With r2SCAN, we obtain for tetragonal Zn3TiSc2 (P4/mmm) an average QTAIM atomic volume of Sc of 12.1 Å3, an average QTAIM atomic volume of Ti of 13.0 Å3 and an average QTAIM atomic volume of Zn of 22.4 Å3.
With r2SCAN, we obtain for orthorhombic PtNi3Y4 (Pmm2) an interband imaginary permittivity ε″ at 3 eV of 11 and an interband imaginary permittivity ε″ at 5 eV of 5.8.
Calculations on a (10-14)-oriented rhombohedral Sn4Tl surface (R-3m) with r2SCAN (remark: perhaps lowered by a distortion) yield a γ_surf of 0.40 J/m².
Calculations on hexagonal CuSc6Te2 (P-62m) with r2SCAN (remark: metallic, and in good metals electrons carry most of the heat) yield a bulk modulus divided by modulus of rigidity of 1.59, a longitudinal wave velocity of 5.32 km s⁻¹, a S-wave velocity VS of 3.11 km s⁻¹, an average sound velocity of 3.45 km s⁻¹, a Debye temp. of 367 K and a minimal lattice thermal conductivity (k_min) of 0.82 W/(m K).
With r2SCAN+rVV10, we obtain for triclinic In2K4S5 (P-1) a ΔE_hull of 3 meV/atom, a cohesive energy of 3.45 eV per atom and a mass per unit volume of 2.88 g/cm³.
With r2SCAN, we obtain for orthorhombic Ga2Fe3Cr3 (Pmmm) (remark: doubtful) a magnetic moment of 1.12 μB per atom.
With PBEsol, we obtain for tetragonal Al2Cu3Pd4 (I4/mmm) a calculated bandgap of 0.00 eV.
With HSE06, we obtain for inverse spinel Al2NiO4 (Imma) a clamped-ion dielectric permittivity ε(∞) of 3.33, a n of 1.82, an optical anisotropy Δn of 0.009, a sub-bandgap reflectance of 0.085 and an electronic polarizability of 6.90 Å³ per formula unit. When Al2NiO4 (Fd-3m) is measured, the refractive index is 1.875 (at 589 nm).
With r2SCAN, we obtain for a-Ti0.55N0.19Zr0.14Y0.12 (remark: a learned potential made the glass) a mass density ρm of 4.983 g/cm³ and a ΔEf of -0.558 eV per atom.
Calculations on cubic Na3SbTe4 (I-43m) with SevenNet-l3i5+D3(BJ) (machine-learned potential) yield a longitudinal wave velocity of the polycrystalline aggregate of 1.797 km s⁻¹, a polycrystalline transverse sound velocity of 0.501 km s⁻¹ and a ΘD (elastic) of 55.10 K.
Calculations on tetragonal La5SiTe4 (I4/m) with r2SCAN+rVV10 yield a rigidity modulus of 30.8 GPa, an elastic modulus of 78.8 GPa, a ν of 0.28, a mass per unit volume of 6.17 g/cm³, a bulk modulus (K) of 59.2 GPa and a universal anisotropy of 2.4.
Calculations on orthorhombic Ta2ZrC3 (Immm) with PBEsol yield a ΔEf of -0.78 eV per atom.
Calculations on trigonal AuPd6La2 (P-3m1) with r2SCAN yield an Au 5d orbital occupancy per atom of 9.6 and an occupied Au 5d band center relative to the Fermi level of -4.46 eV.
Calculations on triclinic Au4Cu7Ge (P-1) with r2SCAN yield a ΔEf of 0.05 eV per atom.
Calculations on monoclinic NH4LiPO3F (P2_1/c) with HSE06 yield a calculated direct band gap of 7.40 eV and a calculated band gap including spin-orbit coupling of 7.40 eV.
Calculations on rock-salt GaP (Fm-3m) with r2SCAN (remark: without LO-TO splitting) yield a highest Γ-point phonon frequency of 128 cm^-1. When GaP (zinc blende, F-43m) is measured, the highest zone-centre phonon is 367 cm⁻¹ (Raman spectroscopy).